DFT results

Q: What does r²SCAN+rVV10 give for Ca2O5Y2 in P6_3mc?
A: The magnetic moment per atom is 0.00 μB per atom.

Task: estimate the r²SCAN+U result for Ba2K3O6U in C2/m.
Answer: magnetic moment per atom 0.08 μB per atom

Q: What does OFR2 give for CuNi6Pt in P4/mmm?
A: The magnetic moment per atom is 0.49 μB per atom.

Q: What does r2SCAN meta-GGA give for KN9O2Ti10 in R-3m?
A: The magnetic moment per atom is 0.00 μB per atom.

Q: What does r²SCAN+U give for MoO6SbSr in P-31c?
A: The magnetic moment per atom is 0.00 μB per atom.

Task: estimate the r2SCAN meta-GGA result for Hf4Ni4Ga2SbAs in I-42m.
Answer: magnetic moment per atom 0.00 μB per atom

Task: estimate the r²SCAN+rVV10 result for CoCuGe2Zr2 in Pmc2_1.
Answer: magnetic moment per atom 0.00 μB per atom

Task: estimate the r²SCAN+rVV10 result for Ac3AsCsSbTe2 in P2/m.
Answer: magnetic moment per atom 0.00 μB per atom

Q: What does r²SCAN+rVV10 give for Cs2HgGeTe4 in C2/c?
A: The magnetic moment per atom is 0.00 μB per atom.

Task: estimate the r2SCAN meta-GGA result for B4YZr in Pmmm.
Answer: magnetic moment per atom 0.00 μB per atom

Task: estimate the DFT-LDA result for Co2FeAl in Fm-3m (-3.6% uniaxial strain along [001], other dimensions held).
Answer: magnetic moment per atom 1.16 μB per atom
As measured, unstrained Co2FeAl (Fm-3m) has a saturation moment per atom of 1.38 μB (at 4.2 or 5 K).

Task: estimate the r²SCAN+rVV10 result for LiCu3Bi8Te2 in R3m.
Answer: magnetic moment per atom 0.00 μB per atom

Task: estimate the revTPSS result for tetragonal MgMn2O4.
Answer: magnetic moment per atom 0.00 μB per atom
In experiments on MgMn2O4 (phase not stated), the saturation moment per atom is 0.029 μB (4.2 K, approximate).

Q: What does r²SCAN+U give for Ca2FeO4 in Cmce?
A: The magnetic moment per atom is 0.00 μB per atom.

Q: What does r2SCAN meta-GGA give for RuY2Zn4 in P4/nmm?
A: The magnetic moment per atom is 0.00 μB per atom.

Q: What does r2SCAN meta-GGA give for B3Ba4Cu4La4O18 in Pmm2?
A: The magnetic moment per atom is 0.00 μB per atom.

Q: What does r2SCAN meta-GGA give for Gd4MgIr in F-43m?
A: The magnetic moment per atom is 0.01 μB per atom.

Q: What does rVV10+SOC give for Al6Cu2Fe3Ru in I4mm?
A: The magnetic moment per atom is 0.10 μB per atom.

Q: What does r²SCAN+U give for Cl6KPuTl2 in P2_1/c?
A: The magnetic moment per atom is 0.50 μB per atom.

Task: estimate the r2SCAN meta-GGA result for Be4Se5Zn in R3m.
Answer: magnetic moment per atom 0.00 μB per atom

Task: estimate the r²SCAN+U result for AmBiFeMnO6 in P2_1.
Answer: magnetic moment per atom 0.10 μB per atom

Q: What does r²SCAN+U give for FeSn(BO3)2 in P-1?
A: The magnetic moment per atom is 0.00 μB per atom.

Task: estimate the DFT-LDA result for Se6Ti2W in P-31m.
Answer: magnetic moment per atom 0.00 μB per atom

Q: What does r2SCAN meta-GGA give for BMn in Cmcm?
A: The magnetic moment per atom is 1.04 μB per atom.
Experimentally, it has a saturation moment per atom of 0.77 μB (10 K, vibrating-sample magnetometry).

Q: What does rVV10 give for α-MnO4S (remark: in its own antiferromagnetic order)?
A: The magnetic moment per atom is 0.00 μB per atom.

Task: estimate the r2SCAN meta-GGA result for Hf2ZrTaCo8 in R3m.
Answer: magnetic moment per atom 0.75 μB per atom

Q: What does revPBE+D3 give for CdCu3O12Ti4 in Im-3 (remark: in its own antiferromagnetic order)?
A: The magnetic moment per atom is 0.00 μB per atom.

Q: What does r2SCAN meta-GGA give for cubic SiV3?
A: The magnetic moment per atom is 0.19 μB per atom.

Q: What does HSE06 hybrid DFT give for Ba2YbTaO6 in Fm-3m?
A: The magnetic moment per atom is 0.10 μB per atom.

Task: estimate the r²SCAN+U result for CuNi2O6Sb in R3.
Answer: magnetic moment per atom 0.00 μB per atom

Q: What does DFT (PBEsol) give for CuNd2O4 in I4/mmm?
A: The magnetic moment per atom is 0.80 μB per atom.

Q: What does LDA+U give for C8H12Cl4N4O2V2 in P-1 (under an applied pressure of 0.5 GPa)?
A: The magnetic moment per atom is 0.06 μB per atom.